## Mn4Co7As6 (Im-3m)
r²SCAN results
cell volume per atom: 13.5 Å3/atom

## W2MoSi5C8 (R3m)
r²SCAN results
cell volume per atom: 11.3 Å3/atom

## CuIn3As2S2 (P-4m2)
SevenNet-l3i5 (machine-learned potential) results
cell volume per atom: 25.5 Å3/atom

## TaNbSbO7F (Amm2)
LDA results
cell volume per atom: 11.9 Å3/atom

## ordered Cd0.8Zn0.2Se0.2Te0.8 (Cm)
r²SCAN results
cell volume per atom: 32.4 Å3/atom

## ScZr2HgN (P4/mmm)
SG4 results
cell volume per atom: 17.4 Å3/atom

## ordered InAs0.5SbP2.5 (I-4m2)
OFR2 results
cell volume per atom: 24.0 Å3/atom

## ZrMn6Fe6 (Cm)
r²SCAN results
cell volume per atom: 13.7 Å3/atom

## Ca3Pd4In4 (Immm)
r²SCAN results
cell volume per atom: 22.4 Å3/atom

## HfZrPtSe6 (Cm)
rVV10 results
cell volume per atom: 24.7 Å3/atom

## AuPTe (Cm), -1.2% uniaxial strain along [010]
GGA-PBEsol results
cell volume per atom: 21.7 Å3/atom

## In5GaSb5As (P3m1), +0.75% (0001) biaxial strain
GGA-PBEsol results
cell volume per atom: 32.9 Å3/atom

## rhombohedral antimony triiodide (R-3)
optB86b-vdW results
cell volume per atom: 40.9 Å3/atom
expt.: volume = 42.20 Å³/atom (diffraction)

## Ba6Si2O (P21/c)
r²SCAN results
cell volume per atom: 37.7 Å3/atom

## GaAlO3 (P2_1/m)
r²SCAN results
cell volume per atom: 10.6 Å3/atom

## 3R-silver indium oxide, +1.2% uniaxial strain parallel to [1-100]
HSE results
cell volume per atom: 14.9 Å3/atom
expt.: unstrained AgInO2 (R-3m): volume = 14.63 Å³/atom (diffraction)

## SrBeO2 (P3121)
r²SCAN results
cell volume per atom: 11.9 Å3/atom

## TlHSO4 (P2_1/c)
r2SCAN+rVV10 results
cell volume per atom: 13.9 Å3/atom

## In2AlO4 (P-3m1)
r²SCAN results
cell volume per atom: 12.1 Å3/atom

## HfTa2N (P4/nmm)
MACE-MPA-0 (machine-learned potential) results
cell volume per atom: 15.0 Å3/atom

## AuCuSi (F-43m)
r2SCAN+D3(BJ) results
cell volume per atom: 15.7 Å3/atom

## CdSb2PbO6 (R3)
r2SCAN+rVV10 results
cell volume per atom: 15.8 Å3/atom

## Sc5Pb3 (P6_3/mcm)
optB86b-vdW results
cell volume per atom: 23.9 Å3/atom
expt.: volume = 23.90 Å³/atom (diffraction)

## Ta4RuC4 (I4/m)
r²SCAN results
cell volume per atom: 11.9 Å3/atom